BaGa3AlThN6 (space group P1); DFT (PBEsol); formation energy per atom -0.9 eV atom⁻¹
magnesium platinum fluoride (MgPtF6) (space group R-3); DFT (r2SCAN); shear modulus G 30.1 GPa; Young's modulus 70.9 GPa; Poisson's coefficient ν 0.18; ρ 5.65 g/cm3; incompressibility K 33.1 GPa; elastic anisotropy (universal index) 3.2
lanthanum magnesium titanium oxide (La10MgTi7O30) (space group P3); r2SCAN shifted to the HSE06 gap; long-wavelength limit of the optical refractive index n∞ 2.22; high-frequency dielectric constant ε∞ 4.91; refractive index at a wavelength of 589 nm 2.28; birefringence in the long-wavelength limit 0.107; birefringence (λ = 589 nm) 0.116; νd 27
strontium calcium magnesium hydride (SrCaMgH6) (space group P3m1); DFT (PBEsol) (remark: without LO-TO splitting); highest-frequency Γ mode without LO–TO splitting 1339 cm⁻¹
CaRuPb2O6 (space group R3), R3 order with 43% unlike pairs; DFT (PBEsol); DOS near EF (about ±0.4 eV) 0.356 states/eV per atom; spin polarisation of the electronic states near the Fermi level 12.46 %; maximum local spin moment 1.163 Bohr magnetons; total energy minus that of the R-3 configuration in which 57% of pairs are unlike 37.41 meV atom⁻¹
calcium iridium germanide (Ca3IrGe3) (space group Cmcm); DFT (r2SCAN); maximum ρλ over the transport axes 85.0 ×10⁻¹⁶ Ω m²
intermetallic Pd2CuSn (space group P4/mmm), pressure: 4 GPa; optPBE-vdW; DOS near EF (about ±0.2 eV) 0.417 states/eV per atom; mean Fermi speed 6.627 10⁵ m/s
intermetallic Tc6CoIr3 (space group P21/m); DFT (r2SCAN); shear modulus G 191 GPa; Young's modulus 480 GPa
AgTiO(AsO4) (space group C2/c), (110) surface plane, outermost layer O, subsurface AgOAs, from the bulk band edges; DFT (r2SCAN); CBM depth below vacuum 4.9 eV
BaPb3Fe2Nb2O12 (space group P42nm); r2SCAN, an upper bound; ferroelectric double-well depth 16.2 meV atom⁻¹; energy barrier for polarization reversal 16.2 meV atom⁻¹
La8PtAs3Te4 (space group R-3m); r2SCAN+rVV10; net spin moment with SOC 2.02 μB per formula unit
barium copper oxide (BaCu2O2) (space group I41/amd), under biaxial strain of +3% in the (001) plane; optB88-vdW; volume per atom 17 Å³/atom; vs expt.: unstrained BaCu2O2 (I41/amd): volume = 16.48 Å³/atom (diffraction)
intermetallic Mg6Ag5 (space group Immm); DFT (r2SCAN); Mg–Ag nearest-neighbor distance 2.80 angstrom
intermetallic Ni3InSn2 (space group P6/mmm), under biaxial strain of +3% in the (0001) plane; DFT (r2SCAN) (remark: without LO-TO splitting); highest-frequency Γ mode without LO–TO splitting 246 cm⁻¹
yttrium germanide (YGe2) (space group Cmcm), (010) surface plane, outermost layer Ge, subsurface Ge; DFT (r2SCAN); work function 5.2 eV
cesium cadmium bromide (Cs3CdBr6) (space group Cmc21); r2SCAN+rVV10; principal component of the electric field gradient at the cadmium site 6.75 ×10²¹ V/m²; EFG asymmetry (Cd) 0.11